First-principles data

LaRhPdAu intermetallic (Pmmm, orthorhombic) / r2SCAN meta-GGA / bulk modulus B0 125 GPa
FrIrCl₆ (francium iridium chloride) (R3̄m, rhombohedral) / r2SCAN+rVV10 / computed band gap including spin-orbit coupling 0.00 eV
PtZnGe (platinum zinc germanide) (P4/nmm, tetragonal) / r2SCAN meta-GGA / unscreened plasma frequency 5.97 eV / root mean square (RMS) electron velocity on the Fermi surface 8.69 ×10⁵ m/s / interconnect figure of merit ρλ 12.8 ×10⁻¹⁶ Ω m² / minimum plasma energy ħω_p 4.34 eV / maximum plasma frequency 6.63 eV / resistivity scaling figure of merit ρλ for the best axis 10.6 ×10⁻¹⁶ Ω m²
F-43m GaN(110) on R-3c GaBO3(10-11) / r2SCAN+rVV10 / work per unit area to separate the interface into two free surfaces 1.71 J/m² / minimum distance across the interface d_min 1.56 Å / interface dipole -0.38 eV
Sc₅GaN₆ (scandium gallium nitride) (C2/m, monoclinic), biaxially strained by +3% in the (001) plane, cell otherwise fixed / r2SCAN meta-GGA / hole effective mass mh* harmonically averaged over directions 0.418 m0 / mean in-plane stress (negative in compression) 14.26 GPa
Rb₄PbNp₃O₁₂ (rubidium lead neptunium oxide) (Im3̄m, cubic) / r2SCAN+U / largest magnetic moment from the spin density integrated over an atomic sphere 0.98 μ_B
Sr₇Mg intermetallic (Fm3̄m, cubic) / r2SCAN meta-GGA / volume 52.0 Å³/atom
orthorhombic perovskite neodymium scandate / r2SCAN meta-GGA / high-frequency dielectric constant 4.53 / ionic part of the relative permittivity 19.3 / refractive index 2.13 / linear birefringence 0.055 / sub-gap reflectivity R 0.130 / electronic polarisability 8.37 Å³ per formula unit [measured: NdScO3 (Pnma): refractive index 2.15 (film, ellipsometry at 400 nm)]